Calculated properties

Ag3O2 (space group R-3m) was studied in PBEsol, where its density of electronic states g(E) within roughly 0.4 eV on either side of the Fermi level equals 0.536 states/eV per atom.
Within r2SCAN+rVV10, silver gallium ditelluride (space group R3m, #160) (remark: metallic, and in good metals electrons carry most of the heat) is found to have a ratio of bulk modulus to shear modulus of 4.30, a vl of 3.22 km/s, a transverse elastic wave velocity vt of 1.36 km/s, a mean sound velocity vm of 1.54 km/s, a ΘD of 146 K and a lower limit of lattice thermal conductivity of 0.34 W m⁻¹ K⁻¹. In the lab, AgGaTe2 (I-42d) shows a longitudinal speed of sound of 2.99 km/s. In the lab, AgGaTe2 (chalcopyrite, I-42d) shows a Debye temperature of 212 K.
Within r2SCAN+U+rVV10 shifted to the HSE06 gap, vanadium(IV) carbonate (space group P-1, #2) is found to have a n(0) of 2.02, a high-frequency dielectric constant ε∞ of 4.08, an optical constant n at 589 nm of 2.11, a zero-frequency electronic birefringence Δn(0) of 0.482, a birefringence at a wavelength of 589 nm of 0.557 and an Abbe's number of 14.
SrMgGe2O6 (space group C2/c) was studied in r²SCAN, where its effective mass of holes at 17° to the a-axis equals 2.0 mₑ, its effective mass of holes in the b direction equals 5.0 mₑ and its effective hole mass along a direction tilted 17° from the normal to the a–b plane equals 6.8 mₑ.
Within r2SCAN+rVV10, SrLiBrCl2 (space group P21/m, #11) is found to have an electron effective mass along the b axis of 0.40 mₑ, an effective electron mass along c* of 0.42 mₑ and an a-axis electron effective mass of 0.43 mₑ.
Within LDA, Ti2WGe3 (space group Amm2, #38) is found to have a calculated E_gap of 0.0 eV.
CaSrLi2I6 (space group R3, #146) was studied in r2SCAN+rVV10, where its Ca quadrupolar coupling constant CQ (absolute value) equals 0.243 MHz and its position of the highest-frequency peak in the calcium NQR spectrum equals 0.052 MHz.
SrTiO3 (space group P21/m) (at 300 K) was studied in r²SCAN, where its lattice thermal conductivity equals 5.2 W m⁻¹ K⁻¹, its lattice contribution to thermal conductivity in the isotopically pure limit equals 5.2 W m⁻¹ K⁻¹, its lattice thermal conductivity κL for 100 nm grains equals 3.6 W m⁻¹ K⁻¹, its thermal diffusivity of the lattice equals 2.6 mm²/s, its constant-volume heat capacity equals 1.96 MJ/(m³ K) and its heat-capacity-weighted mean anharmonic linewidth relative to frequency (%) equals 2.4. Experiment gives SrTiO3 (Pm-3m) a thermal conductivity of 11 W/(m K) (300 K).
Within r²SCAN, Y4ScPd5 (space group P4/mmm) is found to have a volume-specific absorption cross-section σ_abs/V of a small sphere in H₂O (400–700 nm) of 33 μm²/μm³ and a volume-specific absorption cross-section σ_abs/V of a small sphere in H₂O (700–1350 nm) of 7.5 μm²/μm³.
Within r²SCAN, Lu2CoB6 (space group Pbam) (remark: metallic, and in good metals electrons carry most of the heat) is found to have a ratio of bulk modulus to shear modulus of 1.10, a vl of 6.95 km/s, a transverse elastic wave velocity vt of 4.46 km/s, a mean sound velocity vm of 4.90 km/s, a ΘD of 682 K and a lower limit of lattice thermal conductivity of 1.9 W m⁻¹ K⁻¹.
Within r2SCAN with HSE06 band edges, substitutional F on the O site in SnAl4O7 (space group Pmn21, #31) (4b position, fractional coordinates 0.15, 0.2, 0.66) is found to have a full width at half maximum of the emission band at room temperature for hole capture at charge 0 of 0.76 eV.
BiRb6Sb (space group P-6m2, #187) was studied in r2SCAN+rVV10, where its ΔHf equals -0.5 eV per atom.
Within r2SCAN+D3(BJ), Al2Ga6Se5S3 (space group P3m1, #156) is found to have a ΔHf of -0.8 eV per atom.
Within HSE06, Zn5Se4Te (space group I-4m2) (-2% biaxial strain in the (100) plane) is found to have a c lattice constant of 28.31 Å, a density ρ of 5.404 g/cc, a mean nearest-neighbour (NN) spacing of 2.468 Å, a smallest first-neighbour distance of tellurium of 2.589 Å, a largest Te–ligand distance in the first coordination shell of 2.601 Å and an out-of-plane strain normal to (100) of 1.530 %.
Within r2SCAN+rVV10, BiBa2 (space group I4/mmm, #139) is found to have a barium 5d density of states at the Fermi energy per eV per barium atom of 0.51, a bismuth 6s density of states at the Fermi energy per eV per bismuth atom of 0.006 and a bismuth 6p density of states at the Fermi energy per eV per bismuth atom of 0.041.
Al8HgIr9 (space group P4/nmm, #129) was studied in r²SCAN, where its net magnetization equals 0.0 μB/atom.
Within GW (G0W0@r2SCAN), Ti2GeO6 (space group P42/mnm) is found to have a calculated E_gap of 3.1 eV.
Within HSE06, Co2Mg4YSr (space group Amm2, #38) (using the SrYMg4Pt2 cell parameters) is found to have a calculated E_gap of 0.0 eV.
Within r²SCAN, tantalum monoboride (space group Cmcm, #63) is found to have an electric field gradient Vzz at Ta of 6.15 ×10²¹ V/m², a η of the EFG at Ta of 0.14, a Ta quadrupolar coupling constant CQ (absolute value) of 471 MHz, a position of the highest-frequency peak in the tantalum NQR spectrum of 101 MHz, an electric field gradient Vzz at B of -0.36 ×10²¹ V/m² and a η of the EFG at B of 0.66.
Within HSE06, C20H25NO4 (space group P1, #1) is found to have a calculated E_gap of 3.8 eV.
The (100) surface of LuHOSe (space group P21/m) (5.1 Å film) was studied in HSE06, where its surface ionization potential equals 5.9 eV.
Fe4MoTi3 (space group Im-3m, #229) was studied in r²SCAN, where its volume per atom equals 14 Å3/atom.
ZnRu2Mo (space group Fm-3m, #225) was studied in r²SCAN, where its Fermi-level density of states equals 0.19 per eV per atom.
Within r²SCAN, Zn2Pd5MgY2 (space group P4/mbm, #127) is found to have an interband contribution to ε2 at 3 eV of 8.4 and an interband contribution to ε2 at 5 eV of 6.8.
Within r²SCAN, defect chalcopyrite manganese selenogallate is found to have a manganese phonon band centre of 161 1/cm, a gallium phonon band centre of 175 1/cm and a selenium phonon band centre of 148 1/cm.
Zirconium dissolved at low concentration in V47ZrN24 (space group Cm, #8) was studied in r²SCAN, where its dissolution energy of the dopant equals 0.03 eV, its enthalpy of solution of the dopant at saturation equals 1.26 eV, its ΔV per solute atom equals 8.1 Å^3 and its binding energy E_bind between a dopant atom and a vacancy equals 0.29 eV.
Within r²SCAN, VTa32Ca7O88 (space group P312, #149) is found to have a density ρ of 7.62 g/cc, an energy relative to competing phases of 9 meV per atom and a cohesive energy Ec of 7.28 eV per atom.
ZrZn2Al5 (space group I4/mmm) was studied in r²SCAN, where its (ρλ)_max (worst transport axis) equals 15.7 ×10⁻¹⁶ Ω m².
Within r²SCAN, Ti3B4 (space group Immm, #71) is found to have a resistivity ρa at room temperature of 8.4 μΩ·cm, a ρb(300 K) of 17 μΩ·cm and a resistivity parallel to c at room temperature of 19 μΩ·cm.
Substitutional Ge on the Si site adjacent to a N vacancy in β-trisilicon tetranitride was studied in r²SCAN, where its metastable trap level Et − Ev (+3/+2) equals -0.19 eV.
Within r²SCAN, WV2Ge6 (space group C222, #21) is found to have a volume per atom of 15 Å3/atom.
Within r2SCAN+rVV10, Ag(111) in contact with C40-type TaSi2(11−21) is found to have a W_sep of 2.21 J m⁻², an interfacial work of adhesion (bounded above by 2γ of the metal) of 2.21 J m⁻², a θc of 39 ° and an equilibrium interfacial distance d0 of 2.09 Å.